Calculated properties

DFT (r2SCAN) gives Al1 O5 Ti2 (#63) an atomic volume of 11 Å3/atom.

hybrid DFT (HSE06) gives Al1 Ga1 In2 Sb4 (#8) an atomic volume of 32 Å3/atom.

DFT (r2SCAN) predicts that Ba1 Bi1 Cd1 F1 (#129) has an atomic volume of 27 Å3/atom.

hybrid DFT (HSE06) predicts that Cd4Al6O12Te (I-43m) has an atomic volume of 16 Å3/atom.

DFT (r2SCAN) gives Hg4 S1 Se2 Te1 (#99) an atomic volume of 25 Å3/atom.

r2SCAN+U gives Mo1 O14 Sr6 Ti3 (#25) an atomic volume of 13 Å3/atom.

DFT (r2SCAN) predicts that B1 Mn1 Si1 (#11) has an atomic volume of 10 Å3/atom.

r2SCAN+rVV10 predicts that RbAg2U2S6 (P-1) has an atomic volume of 25 Å3/atom.

DFT (r2SCAN) gives Sc4RuBi (C2/c) an atomic volume of 24 Å3/atom.

r2SCAN+U gives CuCoIrO6 (P-1) an atomic volume of 10 Å3/atom.

DFT (r2SCAN) predicts that CaCe2PN5 (I4/mcm) has an atomic volume of 13 Å3/atom.

r2SCAN+U predicts that Cr3 F14 Na5 (#14) has an atomic volume of 12 Å3/atom. When it is measured, the volume is 12.55 Å³/atom (293 K, diffraction).

DFT (PBEsol) gives AuSnBi (F-43m) an atomic volume of 27 Å3/atom.

DFT (r2SCAN) predicts that PbCd3Se2S2 (C2) has an atomic volume of 29 Å3/atom.

DFT (PBEsol) gives Hf2InN (P63/mmc) (+2% biaxial strain in the (11-20) plane) an atomic volume of 17 Å3/atom.

PBEsol+D3 predicts that Al1 Ga1 In2 P4 (#160) has an atomic volume of 23 Å3/atom.

SevenNet-0 (machine-learned potential) predicts that Ba2SrTl2AsP3 (Cm) has an atomic volume of 29 Å3/atom.

DFT (r2SCAN) gives Y3Mg3PtCu2 (P-62m) an atomic volume of 21 Å3/atom.

PET-OMat-S+D3(BJ) (machine-learned potential) predicts that Ag2 Cd1 O4 (#88) has an atomic volume of 13 Å3/atom.

r2SCAN+D3(BJ) gives S3 Zr1 (#11) an atomic volume of 21 Å3/atom.

r2SCAN+rVV10 gives In2Te3 (P61) an atomic volume of 36 Å3/atom. In the lab, In2Te3 (F-43m) shows a volume of 35.18 Å³/atom (diffraction).

r2SCAN+rVV10 gives CdTh4Te3 (Im-3m) an atomic volume of 28 Å3/atom.

PBE+D3 gives zinc-blende HgSe an atomic volume of 29 Å3/atom. When it is measured, the volume is 28.15 Å³/atom (diffraction).

DFT (r2SCAN) gives Cu4 Mg3 Sc1 (#123) an atomic volume of 16 Å3/atom.

DFT (r2SCAN) predicts that K3 O6 Te2 Tl1 (#147) has an atomic volume of 20 Å3/atom.

AM05 gives La1 Zn1 Zr2 (#123) an atomic volume of 22 Å3/atom.

hybrid DFT (HSE06) predicts that Cs1 H3 Li2 O3 (#11) has an atomic volume of 12 Å3/atom.

DFT (r2SCAN) predicts that Al4 Mn4 Si3 (#139) has an atomic volume of 12 Å3/atom.

r2SCAN+U predicts that Ac2 K1 O6 U1 (#58) has an atomic volume of 19 Å3/atom.

DFT (r2SCAN) predicts that As2 Co2 Sc1 (#129) has an atomic volume of 15 Å3/atom.

DFT (r2SCAN) gives Au1 Ge1 La1 Mg2 (#107) an atomic volume of 23 Å3/atom.

PET-OMat-S (machine-learned potential) gives MgCd3O4 (Pmmm) (+3% biaxial strain in the (001) plane) an atomic volume of 13 Å3/atom.